DFT results

Q: What does r2SCAN shifted to the HSE06 gap give for InGaIrO₆ [#163]?
A: The refractive index at long wavelengths is 2.82, the electronic permittivity is 7.97, the refractive index at 589 nm is 4.10, the birefringence at long wavelengths is 0.326, the birefringence at 589 nm is 0.613 and the onset of direct absorption at 1 per μm is 1.73 eV.

Q: What does r2SCAN+rVV10 give for a (103)-oriented surface of CaCo₂Si₂ [#139] (no spin)?
A: The surface energy is 1.82 J/m².

Task: estimate the a calculation of effective masses (r2SCAN on HSE06's structure, without spin-orbit coupling) result for ordered Ga₀.₅Al₀.₅N [#26].
Answer: distance from the electrons' edge to the other spin's 0.00 eV, electrons' distance to the next band at their edge 2.22 eV, holes' least distance to the next band, among the states near their edge 0.00 eV, hole mass in the lightest direction 1.00 mₑ, hole mass in the heaviest direction 2.63 mₑ and distance from the holes' edge to the other spin's 0.00 eV

Task: estimate the r2SCAN with HSE06 band edges result for the Ni_Ti defect in rhombohedral BaTiO₃ (in the growth that favours it most).
Answer: formation energy with Fermi level at valence band top (charge -1) 2.80 eV, formation energy with Fermi level at valence band top (charge -2) 3.93 eV and formation energy with Fermi level at valence band top (charge -4) 12.24 eV

Task: estimate the r²SCAN result for KLi₂Ga₂Ge₂ [#166].
Answer: field gradient's asymmetry (Ga) 0.00, quadrupole coupling size (Ga) 27.0 MHz, highest NQR line (Ga) 13.5 MHz, field gradient Vzz (Ge) -4.15 ×10²¹ V/m², field gradient's asymmetry (Ge) 0.00 and quadrupole coupling size (Ge) 19.7 MHz

Task: estimate the r²SCAN result for stannite-type Cu₂MnGeSe₄.
Answer: electron density of states mass 0.15 m_e, effective density of conduction states at 300 K 1.4e+18 per cm³, distance to the next conduction band of its spin 1.04 eV, hole mass 1.1 m_e, hole density of states mass 2.3 m_e and effective density of valence states at 300 K 8.5e+19 per cm³

Task: estimate the r²SCAN result for Nb3Mn2Ru [P4/mmm].
Answer: elastic constant (C11) 411 GPa, elastic constant (C12) 150 GPa, elastic constant (C13) 154 GPa, elastic constant (C33) 417 GPa, elastic constant (C44) 75.3 GPa and elastic constant (C66) 78.8 GPa

Task: estimate the r²SCAN result for Ba₂ScPd₄Sb₃ [#115].
Answer: states at the Fermi level per eV per atom of its element (Ba 5d) 0.46, states at the Fermi level per eV per atom of its element (Sc 3d) 0.85, states at the Fermi level per eV per atom of its element (Pd 4d) 0.25, states at the Fermi level per eV per atom of its element (Sb 5s) 0.033 and states at the Fermi level per eV per atom of its element (Sb 5p) 0.46

Task: estimate the r2SCAN with HSE06 band edges result for the Zr_La defect in LaZnSbO [#129].
Answer: transition level above valence band (+1/0) 0.54 eV and transition level below conduction band (+1/0) 0.04 eV

Q: What does r²SCAN give for Ba3NiO4 [R-3c]?
A: The largest spin moment on one atom is 1.369 μB.

Q: What does r2SCAN+rVV10 give for hexagonal AlN (101̄0) with a B1 NaH (100) overlayer?
A: The work of separation is 1.22 J/m², the shortest distance across is 1.72 Å and the interface dipole is -2.97 eV.

Q: What does r2SCAN+U give for Cr2O(PO4)2 [Pnma]?
A: The bulk over shear modulus is 2.06, the longitudinal sound speed is 6.78 km/s, the transverse sound speed is 3.68 km/s, the mean sound speed is 4.10 km/s, the Debye temperature is 528 K and the minimum lattice thermal conductivity is 1.5 W/(m K).

Q: What does r²SCAN give for CaScF₅ [#15]?
A: The static permittivity is 7.9.

Q: What does r²SCAN give for UO₃ [#19]?
A: The nearest neighbours (U–O) is 1.84 Å.

Q: What does r2SCAN+rVV10 give for GeBi4Te7 [P-3m1] (-1.6% uniaxial strain along [11-20])?
A: The lowest optical phonon at the zone centre (negative if imaginary) is 11.08 cm⁻¹.

Q: What does r²SCAN give for Mg₁₄CuBi [#187]?
A: The plasma frequency is 4.62 eV, the rms Fermi velocity is 6.99 ×10⁵ m/s, the resistivity times mean free path is 16.9 ×10⁻¹⁶ Ω m², the lowest plasma frequency is 4.42 eV, the highest plasma frequency is 5.01 eV and the resistivity times mean free path along best axis is 15.1 ×10⁻¹⁶ Ω m².

Q: What does HSE give for BaSr4Ti5O15 [P4/mmm]?
A: The computed band gap is 3.29 eV.
When Ba0.2Sr0.8TiO3 (alloy, Pm-3m) is measured, the smallest direct gap is 3.63 eV (film, optical transmission).

Task: estimate the r2SCAN with HSE06 band edges result for Cu on Be's site in Cu2BeSnS4 [I-42m] (in the growth that favours it most).
Answer: formation energy with Fermi level at valence band top (charge +1) 0.36 eV, formation energy with Fermi level at valence band top (charge 0) 0.00 eV and formation energy with Fermi level at valence band top (charge -1) 0.76 eV

Task: estimate the r²SCAN result for AgPdTe [#129].
Answer: colour CIELAB (L*) 61, colour CIELAB (a*) -5, colour CIELAB (b*) -19 and colour CIELAB (C*) 20

Q: What does r²SCAN give for Ca₂La₂Ir [#123]?
A: The states at the Fermi level per eV per atom of its element (Ca 3d) is 0.41, the states at the Fermi level per eV per atom of its element (La 5d) is 0.98, the states at the Fermi level per eV per atom of its element (La 4f) is 0.072 and the states at the Fermi level per eV per atom of its element (Ir 5d) is 0.12.

Q: What does r2SCAN+DMFT at 600 K with a fixed double counting give for L21 Co₂VSi?
A: The daylight transmittance of a metal's 10 nm film by DMFT is 11 %, the paramagnet's gap in DMFT's optics is 0.0 eV, the weight of the conductivity under 0.5 eV by DMFT, as a share of the bands' is 76 %, the absorption coefficient at 5000 nm by DMFT is 28.1 per μm, the reflectance at 5000 nm by DMFT is 86 % and the solar absorptance of a flat surface by DMFT is 43.1 %.

Q: What does r2SCAN+rVV10 give for C₁₉H₁₃ClF₂N₂O₂ [#2]?
A: The electrons per atom (filled shells, N 2p) is 3.6, the band centre from the valence band top (filled shells, N 2p) is -5.43 eV, the electrons per atom (filled shells, Cl 3p) is 5.0, the band centre from the valence band top (filled shells, Cl 3p) is -3.78 eV, the electrons per atom (filled shells, F 2p) is 5.3 and the band centre from the valence band top (filled shells, F 2p) is -6.46 eV.

Task: estimate the r²SCAN result for Nb2W5 [R-3m].
Answer: states at the Fermi level 0.41 per eV per atom

Task: estimate the MS2 result for AgSc₂In [#47].
Answer: volume 20.9 Å³ per atom

Q: What does r2SCAN+SOC give for CuAgGeSeTe2 [P21] (remark: doubtful: it includes the strain energy of another functional's geometry)?
A: The energy of formation is -0.13 eV per atom.

Task: estimate the r2SCAN+rVV10 result for Y₂NiSb₄ [#115].
Answer: width of hyperbolic range 0.15 eV and mean interband ε2 from 800 to 2500 nm 35

Q: What does r²SCAN give for SrCeO₃ [#62] (at 300 K)?
A: The lattice thermal conductivity within one 100 nm grain (a) is 1.7 W/(m K), the lattice thermal conductivity within one 100 nm grain (b) is 1.8 W/(m K) and the lattice thermal conductivity within one 100 nm grain (c) is 1.8 W/(m K).

Q: What does G₀W₀@PBE give for K₂Au₂SnS₄ [#2] (on the r2SCAN+rVV10 structure)?
A: The computed least direct gap is 3.25 eV.

Q: What does HSE give for Y₂RuCo₃ [#166] (on the lattice of Sc2RuCo3)?
A: The computed band gap is 0.00 eV.

Task: estimate the r2SCAN+rVV10 result for cubic GaP (110) with a tetragonal Ni₃P (110) overlayer.
Answer: shortest distance across 2.16 Å and interface dipole 0.06 eV

Q: What does r²SCAN give for PtSnO4 [I41md]?
A: The electron mass (in the ab plane) is 0.45 m_e and the electron mass (along c) is 0.74 m_e.

Task: estimate the r²SCAN result for ScVPt2Sn2 [Pmn21].
Answer: distance to the next valence band of its spin 0.00 eV